First-principles data

r2SCAN+rVV10 run on orthorhombic SrSnO3(010) on a cubic CsPbCl3(100) substrate finished: interfacial work of separation = 1.17 J/m^2, shortest nearest-neighbor distance across the interface = 2.46 Å, interface dipole Δ = -0.30 eV
r2SCAN+rVV10 run on amorphous Al56Hf34Ti10 oxide (remark: a learned potential made the glass) finished: mass density (ρ) = 5.86 g/cm3
DD-r2SCANH with spin-orbit coupling run on PbAs2O6 [P-31m] finished: excess of the smallest direct bandgap over the fundamental bandgap at the DD-r2SCANH level = 0.37 eV
DFT-r2SCAN run on 57R-SiC [R3m], (10-11) surface, ending in SiC over SiC, SiC and Si2C2, from the bulk band edges finished: conduction band minimum below the vacuum level = 3.67 eV; vs observed: SiC (6H, P63mc): surface electron affinity = 3.8 eV
r2SCAN with HSE06 band edges run on orthorhombic YF3, H interstitial (H_i), at the chemical potential limit most favorable to the defect finished: E_form at the VBM (q = +1) = -3.25 eV, E_form at the VBM (q = 0) = 4.05 eV, E_form at the VBM (q = -1) = 9.80 eV
r2SCAN+rVV10 run on YCa4Te5 [No. 139] finished: real dielectric function ε1(633 nm) = 5.1, imaginary part of the relative permittivity at 633 nm = 0.37
DFT-r2SCAN run on Y5Mg [Cm] finished: resistivity–mean free path product along the worst axis = 65.2 ×10⁻¹⁶ Ω m²
r2SCAN+rVV10 run on (102)-oriented LaAsTe surface [No. 62], top layer a half-occupied layer of As, then Te finished: electron work function = 4.25 eV
r2SCAN+U+rVV10 shifted to the HSE06 gap run on V2PbCl6 [No. 162] finished: photon energy at which the direct absorption coefficient reaches 1 μm⁻¹ = 3.51 eV, calculated excess of the optical onset over the energy gap = 0.13 eV, photon energy at which the direct absorption coefficient reaches 10 μm⁻¹ = 3.79 eV, direct optical absorption coefficient α at λ = 589 nm = 0.00 per μm, ideal solar cell efficiency η (thickness L = 0.5 μm, direct absorption) = 1.2 %
r2SCAN+rVV10 with HSE06 band edges run on P63/mmc InGaO3(10-12) on Fm-3m RbBr(100) finished: valence band offset (InGaO3 relative to RbBr) = -1.47 eV, conduction band offset (InGaO3 relative to RbBr) = -3.53 eV
DFT-r2SCAN run on GaZn2PtBa [No. 44] finished: number of 4s electrons per gallium atom in filled states = 1.6, normalized first moment of the occupied Ga 4s projected density of states about EF = -6.10 eV, number of 4p electrons per gallium atom in filled states = 2.8, normalized first moment of the occupied Ga 4p projected density of states about EF = -2.76 eV
DFT-r2SCAN run on La2HfZrP4 [P2/m] finished: E_form = -1.63 eV per atom
r2SCAN+U run on iron ludwigite (Fe3O5B) [No. 55] finished: net magnetization = 0.00 μB/atom
r2SCAN+U+rVV10 run on Zn9CuO10 [No. 8] finished: atomic volume = 11.7 Å³/atom
TPSS run on ReCrB2 [Amm2] finished: calculated band-gap energy = 0.00 eV
HSE12s run on Ni4PtMn [No. 65], -1.5% strain applied along the [100] axis finished: calculated band-gap energy = 0.00 eV
DFT-r2SCAN run on PtBiSe [No. 198] finished: phonon energy at which the cumulative resistivity at 77 K reaches 50% of its total = 8.9 meV
DFT-r2SCAN run on Mg4Ga2Sn3 [P-1] finished: number of 5p electrons per tin atom in filled states = 3.2, normalized first moment of the occupied Sn 5p projected density of states about EF = -2.99 eV
r2SCAN+rVV10 run on TaTeS [No. 11] finished: zz component of the Ta electric-field-gradient tensor in its principal axis system = -6.57 ×10²¹ V/m², Ta quadrupolar asymmetry parameter ηQ = 0.27, magnitude of CQ(Ta) = 503 MHz, Ta NQR frequency ν_NQR (highest line) = 107 MHz, zz component of the Te electric-field-gradient tensor in its principal axis system = 28.7 ×10²¹ V/m², Te quadrupolar asymmetry parameter ηQ = 0.44
r2SCAN + SOC run on La4Te3S4 [No. 12] finished: undoped electrical conductivity over relaxation time at 900 K = 0.00015 ×10¹⁸ per Ω m s
DFT-r2SCAN run on ZnHoPO [No. 166] finished: number of 2p electrons per oxygen atom in filled states = 4.9, occupied O 2p band center relative to the valence band maximum = -4.60 eV
DFT-r2SCAN run on Be8Co2MgSi [No. 122] finished: calculated band-gap energy = 0.31 eV
DFT-r2SCAN run on W5V3 [No. 229], +0.75% (110) biaxial strain finished: near-Fermi-level density of states (DOS, window half-width ≈ 0.2 eV) = 0.563 states/eV per atom, ΔE vs. the undeformed cell = 2.237 meV atom⁻¹, average in-plane stress (tensile positive) = 3.102 GPa
r2SCAN+rVV10 run on Sr6Si2NCl [No. 225] finished: Sr–N nearest-neighbor distance = 2.48 Å, Sr–Cl nearest-neighbor distance = 2.82 Å, Sr–Si nearest-neighbor distance = 3.75 Å
r2SCAN with HSE06 band edges run on ε-Bi2O3, Pb substitutional on Bi (Pb_Bi), at the chemical potential limit most favorable to the defect (remark: further charges may be stable) finished: ΔHf (EF = E_VBM + Eg/2) = 0.41 eV
DFT-r2SCAN run on MoVZr [No. 74] finished: zz component of the Zr electric-field-gradient tensor in its principal axis system = -1.46 ×10²¹ V/m², Zr quadrupolar asymmetry parameter ηQ = 0.79, magnitude of CQ(Zr) = 6.22 MHz, Zr NQR frequency ν_NQR (highest line) = 1.70 MHz, zz component of the V electric-field-gradient tensor in its principal axis system = -1.47 ×10²¹ V/m², V quadrupolar asymmetry parameter ηQ = 0.10
r2SCAN0 run on ZnEr2BaO5 [No. 62] finished: atomic volume = 13.3 Å³/atom; vs observed: volume = 13.70 Å³/atom (diffraction)
r2SCAN+rVV10 run on AgRbSeCl6 [No. 149] finished: E_above_hull = 84 meV atom⁻¹, cohesion energy = 2.53 eV per atom, calculated density = 2.95 g/cm3
r2SCAN+rVV10 run on anti-ThCr2Si2-type Gd2BiO2(001) on an orthorhombic Gd3GaO6(110) substrate (remark: this method failed a lab check: work of separation) finished: interfacial work of separation = 1.26 J/m^2
DFT-r2SCAN run on SnK2F8 [No. 12] finished: E_above_hull = 22 meV atom⁻¹, cohesion energy = 3.52 eV per atom, calculated density = 3.05 g/cm3, formation energy with SOC = -2.430 eV per atom
DFT-r2SCAN run on RuMg2La [No. 62] finished: real dielectric function ε1(633 nm) = 4.6, imaginary part of the relative permittivity at 633 nm = 19
r2SCAN+rVV10 run on Tl2Ac2PaS6 [C2/m] finished: local magnetic moment on Pa = 0.90 μ_B